{"compound": "CeAgSb₂", "space_group": "P4/nmm, tetragonal", "experimental value": "volume 25.53 Å³/atom (diffraction)", "method": "r2SCAN+rVV10", "volume [Å³/atom]": 25.6}
{"compound": "YBr₄", "space_group": "C2/m, monoclinic", "method": "r2SCAN+rVV10", "volume [Å³/atom]": 40.0}
{"compound": "NiPt₃Al", "space_group": "Cm, monoclinic", "method": "PET-OMat-S (machine-learned potential)", "volume [Å³/atom]": 14.4}
{"compound": "ScTaC₂", "space_group": "I4₁/amd, tetragonal", "method": "DFT-r2SCAN", "volume [Å³/atom]": 11.6}